Cu3Ag2In (C2) by AM05 => mean density of states in a window of roughly ±0.2 eV centred on EF 0.284 states/eV per atom
cubic Cu3NbO6 (Ia-3) by r2SCAN => crystallographic density Dx 5.82 g/cc, formation energy with respect to competing phases 101 meV per atom, cohesion energy 4.89 eV atom⁻¹
rhombohedral V12Co (R-3m) by r2SCAN => average net Bader charge per V atom 0.13 e, average net Bader charge per Co atom -1.51 e
ZrNb2Ru (Immm) by r2SCAN => CIE L* 83, CIELAB a* 0.00, yellowness (b*) 2, CIELAB chroma C* 2
SrCu9Ge4 (I4/mcm) by r2SCAN => nearest-neighbour spacing d(Cu–Cu) 2.47 Å, closest Cu–Ge contact distance 2.47 Å, closest Sr–Ge contact distance 3.39 Å
Gd2O3, thin film exposing the (11-20) face, slab thickness of about 7 Å by r2SCAN => electron affinity χ 1.36 eV
Ir4Rh (R-3m), (10-11) surface, 7.0 Å film by PBEsol => γ_surf 3.22 J m-2
monoclinic Sr2Ge3O8 (C2/m), V(O) center, 8j site at (0.09, 0.22, 0.88) by HSE06 (remark: further charges may be stable) => transition level (0/2+) above Ev 2.80 eV, transition level (0/2+) below Ec 1.86 eV
amorphous La0.61Si0.3Hf0.09O0.883N0.541 by r2SCAN (remark: a learned potential made the glass) => ε(0) 21.518
stannite-type Cu2ZnSnS4, N(S) center, at the defect's most favorable μ limit by r2SCAN with HSE06 band edges (remark: further charges may be stable) => formation energy at the VBM for charge state -1 3.26 eV
LiHgI3 (C2/m) by r2SCAN+D3(BJ) (remark: without LO-TO splitting) => highest optical phonon frequency at Γ 249 cm-1
tetragonal CoSb2O6 (P42/mnm) by rev-vdW-DF2 => spin moment of cobalt 2.48 μB [experiment: ordered moment 3.3 μB (for Co, give or take 0.2, extrapolated to 0 K, by neutron diffraction)]
orthorhombic CsSb(SO4)2 (P212121) by r2SCAN => closest S–O contact distance 1.44 Å, closest Sb–O contact distance 2.06 Å, closest Cs–O contact distance 3.09 Å
monoclinic AgIr(SO4)2 (C2/m), V(O) center, 4i site at (0.29, 0, 0.89), under the growth conditions most favorable for the defect by r2SCAN with HSE06 band edges (remark: further charges may be stable) => formation energy at the VBM for charge state 0 0.83 eV
σ-V2Co by r2SCAN => electronic DOS at the Fermi energy 0.95 per eV per atom
rhombohedral MgNi4O8 (R-3m) by HSE06, on the structure from r2SCAN+U => high-frequency dielectric constant 6.60
monoclinic Rb8Rh3O8 (C2/m) by r2SCAN+rVV10 => plasma energy ħω_p 0.53 eV, r.m.s. Fermi speed 0.62 ×10⁵ m/s, ρ0 × λ 116 ×10⁻¹⁶ Ω m², lowest Drude plasma frequency 0.02 eV, maximum plasma frequency 0.88 eV, ρλ product along the best axis 42.7 ×10⁻¹⁶ Ω m²
monoclinic Bi2MgRuO6 (P21/c) by r2SCAN => K/μ 1.67, longitudinal speed of sound 4.85 km s⁻¹, S-wave velocity VS 2.80 km s⁻¹, average elastic wave velocity vm 3.11 km s⁻¹, Debye temperature θD 399 K, theoretical minimum κL 1.1 W/m·K
rhombohedral Ca2Al7 (R-3m) by r2SCAN => CIE L* 86, CIELAB a* 0.00, yellowness (b*) 0.00, CIELAB chroma C* 0.00
monoclinic MgZn3O4 (Cm), absolute temperature 600 K by r2SCAN => median mean free path of heat-carrying phonons 45 nm, median velocity of the phonons responsible for heat conduction 2.8 km s⁻¹, median phonon lifetime (heat-carrying modes) 15 ps
TaFeP (Pnma) by r2SCAN => electric field gradient (EFG) Vzz at tantalum nuclei -13.1 ×10²¹ V/m², asymmetry parameter of the electric field gradient at Ta 0.44, magnitude of the Ta quadrupole coupling constant 1002 MHz, highest ν_NQR(Ta) 210 MHz, electric field gradient (EFG) Vzz at iron nuclei 2.01 ×10²¹ V/m², asymmetry parameter of the electric field gradient at Fe 0.81
AgCuIn2Te4 (I-42m), at 300 K by r2SCAN+rVV10 => a-axis lattice thermal conductivity of a single 100 nm grain 1.7 W/m·K, b-axis κph within one 100 nm crystallite 1.7 W/m·K, κL ∥ c (within one 100 nm grain) 1.3 W/m·K
tetragonal BaSr2Ga (I4/mmm) by r2SCAN => magnitude of the Ga quadrupole coupling constant 7.44 MHz, highest ν_NQR(Ga) 3.72 MHz
monoclinic K2BiS2 (P21/c) by HSE06 => calculated VBM–CBM gap 2.24 eV
film of crystalline TcW on amorphous HfO2, with 4.5 interfacial O atoms per nm² by r2SCAN (remark: a learned potential made the glass) => Φm of the separated electrode 5.357 eV, unrelaxed work of adhesion 2.467 J m-2
monoclinic Rb3TbHo2O6 (C2/m) by r2SCAN => m*h,a 1.9 m_e, hole effective mass along the b axis 2.0 m_e, hole effective mass perpendicular to the ab plane 3.6 m_e
CaSi2Sb (P-1) by r2SCAN => crystallographic density Dx 3.48 g/cc, formation energy with respect to competing phases 96 meV per atom, cohesion energy 3.94 eV atom⁻¹, total DOS at the Fermi energy 0.12 per eV per atom
orthorhombic CuScGeSe3 (Cmcm) by r2SCAN shifted to the HSE06 gap => calculated offset of the absorption onset above the band gap 0.88 eV, photon energy at which the direct absorption coefficient reaches 10 μm⁻¹ 2.10 eV, direct optical absorption coefficient α at λ = 589 nm 10 per μm, ideal solar conversion efficiency of a 0.5 micron thick PV cell without phonon-assisted absorption 11.4 %
monoclinic InTaO4(010)/orthorhombic Ca3VN3(100) heterojunction by r2SCAN+rVV10 with HSE06 band edges => valence band lineup (InTaO4 measured from Ca3VN3) -2.86 eV, conduction band lineup (InTaO4 measured from Ca3VN3) 0.594 eV
trigonal BaLa2Co3O9 (P-3) by r2SCAN+U => E_form -2.30 eV atom⁻¹
InAlP (18.75% In)/AlAsP (31.25% P) heterostructure, (001) orientation, at the in-plane lattice constant of AlAs0.25P0.75 by HSE06 with spin–orbit coupling => conduction band lineup (AlAs0.6875P0.3125 measured from In0.1875Al0.8125P) -0.010 eV, valence band lineup (In0.1875Al0.8125P measured from AlAs0.6875P0.3125) -0.328 eV, calculated band gap Eg of In0.1875Al0.8125P 2.208 eV, calculated band gap Eg of AlAs0.6875P0.3125 1.870 eV
cubic Ra2AmIrO6 (Fm-3m) by r2SCAN => real dielectric function ε1(633 nm) 1.6, imaginary dielectric function ε2(633 nm) 0.07